[PBE] cesium calcium hydride (CsCaH3) (Pm-3m): average volume per atom = 20 A^3/atom
[DD-RSH-CAM, with the vacuum from r2SCAN+rVV10] BaTeO3 (P21/m), (001) surface: IP (DD-RSH-CAM, most stable surface) = 6.29 eV, surface electron affinity (EA) from the DD-RSH-CAM hybrid functional = 1.58 eV
[r²SCAN] tetragonal W5Si3 (112) surface: workfunction = 4.4 eV
[r²SCAN] BaB2C4 (Ama2): formation enthalpy = -0.3 eV per atom
[PBEsol] AlB2N2P (I-4m2), -1.2% uniaxial strain along [100] (remark: without LO-TO splitting): maximum zone-center phonon frequency (no LO-TO splitting) = 945 1/cm
[r²SCAN] lanthanum niobium tin antimonide (La3NbSn2Sb3) (P63/mcm): total magnetic moment per atom = 0.0 Bohr magnetons per atom
[PBEsol] ordered Mo3Si0.5Ge0.5 (Pm-3): formation enthalpy = -0.3 eV per atom
[r2SCAN+rVV10] francium copper tantalum sulfide (Fr2CuTaS4) (C2): density = 5.45 g/cc
[r2SCAN+rVV10] rubidium thallium bromide (RbTlBr3) (Fm-3m): effective mass of electrons = 0.21 m_0
[r2SCAN+rVV10] vanadium nickel silicide (V6Ni16Si7) (Fm-3m): density = 7.26 g/cc, E_hull (compound itself excluded from the hull) = -16 meV per atom, E_coh = 5.40 eV per atom, Fermi-level density of states = 0.65 per eV per atom
[WC] zircon-type LuPO4: effective mass of electrons = 0.46 m_0
[MACE-MPA-0 (machine-learned potential)] BaFe2P2I2 (Immm), +0.5% uniaxial strain along [100] (remark: doubtful: it relaxed to a cell whose proportions differ from the given one's by over 8%): strain energy Es = 0.117 meV per atom, σ (uniaxial, tension positive) = 0.229 GPa
[r2SCAN+rVV10] KMgCl3 (Pnma): average volume per atom = 24 A^3/atom
[r²SCAN] ScBiPo3 (C2/m): theoretical Eg (direct) = 0.77 eV
[PBE] Pd (Fm-3m): average volume per atom = 15 A^3/atom [observed: volume = 14.71 Å³/atom (diffraction)]
[r2SCAN+rVV10] Sr4IrPt3 (P-3m1): total magnetic moment per atom = 0.0 Bohr magnetons per atom